Task: estimate the r2SCAN shifted to the HSE06 gap result for RbCdAsO4 (P21/m).
Answer: long-wavelength refractive index 1.70, ε_∞ 2.89, refractive index at 589 nm 1.72, zero-frequency electronic birefringence Δn(0) 0.052, optical anisotropy Δn (589 nm) 0.053 and Abbe number (ν_d) 42

Q: What does r2SCAN shifted to the HSE06 gap give for Ba2K3O6Os (C2/m)?
A: The long-wavelength refractive index is 1.95, the ε_∞ is 3.79, the refractive index at 589 nm is 2.02, the zero-frequency electronic birefringence Δn(0) is 0.061, the optical anisotropy Δn (589 nm) is 0.067 and the Abbe number (ν_d) is 13.

In experiments on Sn0.25Pb0.75Te (alloy, Fm-3m), the electronic permittivity is 38 (film, 300 K, infrared reflectivity).
Task: estimate the r2SCAN+rVV10 shifted to the HSE06 gap result for Pb3SnTe4 (P4/mmm).
Answer: long-wavelength refractive index 5.13, ε_∞ 26.3, refractive index at 589 nm 6.93, zero-frequency electronic birefringence Δn(0) 0.030, optical anisotropy Δn (589 nm) 1.099 and direct absorption edge (α = 1 μm⁻¹) 0.93 eV

Q: What does r2SCAN shifted to the HSE06 gap give for Ca2Na3O6Pa (C2/m)?
A: The long-wavelength refractive index is 1.77, the ε_∞ is 3.13, the refractive index at 589 nm is 1.79, the zero-frequency electronic birefringence Δn(0) is 0.064, the optical anisotropy Δn (589 nm) is 0.068 and the Abbe number (ν_d) is 45.

Q: What does r2SCAN+U shifted to the HSE06 gap give for CrO4Sr2 (Pnma)?
A: The long-wavelength refractive index is 1.91, the ε_∞ is 3.63, the refractive index at 589 nm is 1.95, the zero-frequency electronic birefringence Δn(0) is 0.099, the optical anisotropy Δn (589 nm) is 0.111 and the Abbe number (ν_d) is 24.

Task: estimate the r2SCAN+rVV10 shifted to the HSE06 gap result for C4H7N3O2S (P2/c).
Answer: long-wavelength refractive index 1.85, ε_∞ 3.41, refractive index at 589 nm 1.90, zero-frequency electronic birefringence Δn(0) 0.294, optical anisotropy Δn (589 nm) 0.331 and Abbe number (ν_d) 19

Q: What does r2SCAN+rVV10 shifted to the HSE06 gap give for Br3CsRbTl (P2_1/m)?
A: The long-wavelength refractive index is 1.78, the ε_∞ is 3.17, the refractive index at 589 nm is 1.83, the zero-frequency electronic birefringence Δn(0) is 0.045, the optical anisotropy Δn (589 nm) is 0.051 and the Abbe number (ν_d) is 23.

Q: What does r2SCAN shifted to the HSE06 gap give for O6PbRhTe (P-31c)?
A: The long-wavelength refractive index is 2.55, the ε_∞ is 6.52, the refractive index at 589 nm is 2.37, the zero-frequency electronic birefringence Δn(0) is 0.290, the optical anisotropy Δn (589 nm) is 0.776 and the direct absorption edge (α = 1 μm⁻¹) is 1.34 eV.

Q: What does r2SCAN shifted to the HSE06 gap give for FeGdNO (Pca2_1)?
A: The long-wavelength refractive index is 2.56, the ε_∞ is 6.58, the refractive index at 589 nm is 2.82, the zero-frequency electronic birefringence Δn(0) is 0.304, the optical anisotropy Δn (589 nm) is 0.503 and the Abbe number (ν_d) is 5.8.

Task: estimate the r2SCAN shifted to the HSE06 gap result for FHK2 (R-3m).
Answer: long-wavelength refractive index 1.49, ε_∞ 2.22, refractive index at 589 nm 1.51, zero-frequency electronic birefringence Δn(0) 0.002, optical anisotropy Δn (589 nm) 0.003 and Abbe number (ν_d) 33

Task: estimate the r2SCAN+rVV10 shifted to the HSE06 gap result for Ba2CaGa2As4 (C2/m).
Answer: long-wavelength refractive index 3.34, ε_∞ 11.2, refractive index at 589 nm 3.75, zero-frequency electronic birefringence Δn(0) 0.235, optical anisotropy Δn (589 nm) 0.333 and direct absorption edge (α = 1 μm⁻¹) 0.62 eV

Q: What does r2SCAN shifted to the HSE06 gap give for AmLa3O14Zr4 (R-3m)?
A: The long-wavelength refractive index is 1.95, the ε_∞ is 3.82, the refractive index at 589 nm is 1.98, the zero-frequency electronic birefringence Δn(0) is 0.008, the optical anisotropy Δn (589 nm) is 0.008 and the Abbe number (ν_d) is 52.

Q: What does r2SCAN shifted to the HSE06 gap give for Ba3FeN3 (P6_3/m)?
A: The long-wavelength refractive index is 3.65, the ε_∞ is 13.3, the refractive index at 589 nm is 2.30, the zero-frequency electronic birefringence Δn(0) is 0.743, the optical anisotropy Δn (589 nm) is 0.165 and the direct absorption edge (α = 1 μm⁻¹) is 0.46 eV.

Q: What does r2SCAN+rVV10 shifted to the HSE06 gap give for ordered RbBr0.5Cl0.5 (R-3m)?
A: The long-wavelength refractive index is 1.58, the ε_∞ is 2.48, the refractive index at 589 nm is 1.60, the zero-frequency electronic birefringence Δn(0) is 0.001, the optical anisotropy Δn (589 nm) is 0.001 and the Abbe number (ν_d) is 43.

Q: What does r2SCAN+U shifted to the HSE06 gap give for Zn7Mo6O24 (P-1)?
A: The long-wavelength refractive index is 2.09, the ε_∞ is 4.37, the refractive index at 589 nm is 2.09, the zero-frequency electronic birefringence Δn(0) is 0.058, the optical anisotropy Δn (589 nm) is 0.063 and the direct absorption edge (α = 1 μm⁻¹) is 1.79 eV.

Q: What does r2SCAN+rVV10 shifted to the HSE06 gap give for TlCaSeI (R3m)?
A: The long-wavelength refractive index is 2.35, the ε_∞ is 5.53, the refractive index at 589 nm is 2.51, the zero-frequency electronic birefringence Δn(0) is 0.072, the optical anisotropy Δn (589 nm) is 0.089 and the Abbe number (ν_d) is 11.